{"compound": "amorphous HfO2", "system": "Ag on Hf's site", "method": "HSE06 hybrid DFT", "remark": "this method missed its lab check; a learned potential made the glass", "standard deviation of the site distribution of vertical levels for the 0 to -1 transition, referenced to the valence band top [eV]": 0.41, "standard deviation of the site distribution of vertical levels for the -1 to -2 transition, referenced to the valence band top [eV]": 0.28, "standard deviation of the site distribution of vertical levels for the -2 to -1 transition, referenced to the valence band top [eV]": 0.30, "standard deviation of the site distribution of vertical levels for the -2 to -3 transition, referenced to the valence band top [eV]": 0.35, "standard deviation of the site distribution of vertical levels for the -3 to -2 transition, referenced to the valence band top [eV]": 0.27}
{"compound": "Ru3Sb2Zr2", "space_group": "R3m", "system": "(01-12) slab, terminated by half a plane of Ru, with 2 Zr beneath and, on the other side, terminated by half a plane of Ru, with 2 Sb beneath", "method": "r2SCAN meta-GGA", "surface energy γ̄ (mean of top and bottom surfaces) [J/m2]": 1.98, "average of the principal surface stresses (mean of both faces, tension positive) [N/m]": 1.8}
{"compound": "AgO6SbSr3", "space_group": "R-3c", "system": "n-type carriers", "method": "r2SCAN with spin–orbit coupling", "Seebeck coefficient S at T = 300 K and doping concentration 1e+18 cm⁻³ [μV/K]": -372, "Seebeck coefficient S at T = 300 K and doping concentration 1e+19 cm⁻³ [μV/K]": -184, "Seebeck coefficient S at T = 300 K and doping concentration 1e+20 cm⁻³ [μV/K]": -55}
{"compound": "GaRbTe2", "space_group": "Ama2", "method": "HSE06 hybrid DFT", "E_form [eV atom⁻¹]": -0.78}
{"compound": "BeCdGe2P4", "space_group": "I-4", "method": "HSE06 hybrid DFT", "high-frequency dielectric constant": 9.62, "n": 3.10, "optical anisotropy Δn": 0.051, "R (below E_g)": 0.262, "electronic polarizability volume [Å³ per formula unit]": 28.2}
{"compound": "GaB3P3Sb", "space_group": "Cm", "method": "r2SCAN meta-GGA", "mean atomic volume [A^3/atom]": 15.2}
{"compound": "La2Te5Yb2", "space_group": "Pnma", "method": "r2SCAN+rVV10", "remark": "the magnetic order is undecided", "largest atomic magnetic moment [μB]": 0.11, "μ_0M_s [T]": 0.00, "unsigned degree of spin polarisation at E_F [%]": 42}
{"compound": "α-Al2O3", "space_group": "R-3c", "system": "substitutional La impurity at the Al site paired with a substitutional La impurity at the Al site", "method": "r2SCAN meta-GGA", "E_bind for (La_Al–La_Al)^2+ from La_Al^1+ + La_Al^1+ (positive means attraction) [eV]": 0.17, "E_bind for (La_Al–La_Al)^1+ from La_Al^0 + La_Al^1+ (positive means attraction) [eV]": 0.55, "E_bind for (La_Al–La_Al)^0 from La_Al^0 + La_Al^0 (positive means attraction) [eV]": 0.25}
{"compound": "Al2MoRh3", "space_group": "P4/mmm", "system": "-1.5% uniaxial strain parallel to [001]", "method": "r2SCAN-L", "remark": "doubtful: the average over energy may be far from the value at the Fermi level itself, and can even change the other way", "electronic density of states near the Fermi level (within about 0.2 eV) [states/eV per atom]": 0.357}
{"compound": "Al2GaP3", "space_group": "Cc", "system": "substitutional Si impurity at the Al site, 4a site at x = 0.5, y = 0.08, z = 0.5, growth conditions giving the lowest defect formation energy", "method": "r2SCAN with HSE06 band edges", "charge-state +1 formation energy (E_F at the VB maximum) [eV]": -1.19, "charge-state 0 formation energy (E_F at the VB maximum) [eV]": 1.06, "charge-state -1 formation energy (E_F at the VB maximum) [eV]": 3.86}
{"compound": "kesterite-type Cu2GeSe4Zn", "method": "vdW-DF-cx", "a-axis length [Å]": 5.597, "c-axis length [Å]": 11.100, "experiment": "a = 5.603, c = 11.045 Å (kesterite)"}
{"compound": "InGeS3", "space_group": "C2/m", "method": "DFT-LDA", "remark": "doubtful", "reciprocal of the direction-averaged inverse hole effective mass [m0]": 0.664}
{"compound": "MgNaScTe3", "space_group": "R3m", "method": "r2SCAN meta-GGA", "mass per unit volume [g cm⁻³]": 4.31, "E_hull (compound itself excluded from the hull) [meV atom⁻¹]": 23, "cohesive energy (E_coh) [eV atom⁻¹]": 3.54}
{"compound": "CPt2Zr4", "space_group": "Fd-3m", "method": "r2SCAN meta-GGA", "total magnetic moment per atom [Bohr magnetons per atom]": 0.00}
{"compound": "Im-3m Ta(110) contact to C2/c SrSiO3(11-1)", "method": "r2SCAN+rVV10 with HSE06 band edges", "remark": "this method failed a lab check: a barrier's change between two metals on one substrate", "n-type Schottky barrier [eV]": 1.68, "p-type Schottky barrier [eV]": 4.78}
{"compound": "LaIrAl3", "space_group": "I4mm", "method": "r2SCAN meta-GGA", "CIE L*": 79, "a* value": 0.00, "b* (CIELAB color)": 8, "CIELAB chroma C*": 8}
{"compound": "FeIrTi2", "space_group": "Fm-3m", "method": "DFT-LDA", "total magnetic moment per atom [Bohr magnetons per atom]": 0.18}
{"compound": "ordered InP0.5Sb0.5", "space_group": "P-4m2", "method": "HSEsol", "electronic density of states near the Fermi level (within about 0.2 eV) [states/eV per atom]": 0.341, "mean carrier speed at the Fermi energy [10⁵ m/s]": 11.14}
{"compound": "CaPtZn", "space_group": "Cmcm", "method": "r2SCAN meta-GGA", "imaginary part of the interband dielectric function at 0.5 eV": 77, "imaginary part of the interband dielectric function at 0.75 eV": 50, "imaginary part of the interband dielectric function at 1 eV": 24, "imaginary part of the interband dielectric function at 1.25 eV": 20, "imaginary part of the interband dielectric function at 1.5 eV": 18, "imaginary part of the interband dielectric function at 2 eV": 9.2}
{"compound": "Ni2PtCu", "space_group": "I4/mmm", "method": "r2SCAN meta-GGA", "total magnetic moment per atom [Bohr magnetons per atom]": 0.43}
{"compound": "Cl as an interstitial at the interface of SiO2 on Si(110), graded model", "system": "0.8×10¹⁴ per cm²", "method": "r2SCAN meta-GGA", "remark": "an idealized interface; this method failed its lab check", "solute segregation energy ΔE_seg referenced to a bulk-like site in Si [eV]": -3.12, "ΔV_dopant (electron energy, SiO2 − Si) [eV]": 0.13}
{"compound": "GaIn3N7Sc3", "space_group": "R3m", "method": "PET-OMat-S (machine-learned potential)", "C44 [GPa]": 98.65, "ν (Hill average)": 0.253, "longitudinal wave speed c_L in a polycrystal [km/s]": 7.032, "polycrystalline transverse sound velocity [km/s]": 4.045, "θ_D from elastic constants [K]": 585.3}
{"compound": "In2LaPt2", "space_group": "I4/mmm", "method": "r2SCAN meta-GGA", "total DOS at the Fermi energy calculated with SOC [per eV per atom]": 0.66}
{"compound": "Ba2O8P2Pd", "space_group": "C2/m", "system": "holes", "method": "r2SCAN with spin–orbit coupling", "remark": "The holes are so heavy that they may hop rather than move in bands, which the calculation assumes", "Seebeck coefficient S at T = 600 K and doping concentration 1e+18 cm⁻³ [μV/K]": 782, "Seebeck coefficient S at T = 600 K and doping concentration 1e+19 cm⁻³ [μV/K]": 583, "Seebeck coefficient S at T = 600 K and doping concentration 1e+20 cm⁻³ [μV/K]": 384, "Seebeck coefficient S at T = 600 K and doping concentration 1e+21 cm⁻³ [μV/K]": 179}